- Nb3Sn (Pm-3n, 8 atoms per cell, diffraction): cell volume V (experimental) 147.4 Å³, or 18.42 Å³ per atom
- Bi2Ru2O7 (pyrochlore, Fd-3m, 88 atoms per cell, powder, diffraction): cell volume V (experimental) 1091 Å³, or 12.39 Å³ per atom
- CuC4N10H10Br2 (P-1, Z = 1, 295 K, diffraction): cell volume V (experimental) 298.6 Å³, or 11.06 Å³ per atom
- MgI2 (CdI2 type, P-3m1, 3 atoms per cell): cell volume V (experimental) 102.4 Å³, or 34.14 Å³ per atom
- Pu2O2Se (La2O3 type, P-3m1, 5 atoms per cell): cell volume V (experimental) 94.79 Å³, or 18.96 Å³ per atom
- Ti (β (bcc), Im-3m, 2 atoms per cell): cell volume V (experimental) 35.94 Å³, or 17.97 Å³ per atom
- TiCd (P4/nmm, 4 atoms per cell, X-ray powder photographs): cell volume V (experimental) 75.51 Å³, or 18.88 Å³ per atom
- Yb5Ni4Ge10 (Sc5Co4Si10 type, P4/mbm, Z = 2): cell volume V (experimental) 668 Å³, or 17.58 Å³ per atom
- Cr2N (hexagonal, P-31m, 9 atoms per cell, 298 K): cell volume V (experimental) 89.56 Å³, or 9.95 Å³ per atom
- C7H11NO4S (P-1, Z = 2, 296 K, diffraction): cell volume V (experimental) 447.5 Å³, or 9.32 Å³ per atom
- KYTe2O6 (Pnma, 40 atoms per cell, 298 K, diffraction): cell volume V (experimental) 695.6 Å³, or 17.39 Å³ per atom
- ZnNi3N (Pm-3m, Z = 1, powder): cell volume V (experimental) 52.99 Å³, or 10.60 Å³ per atom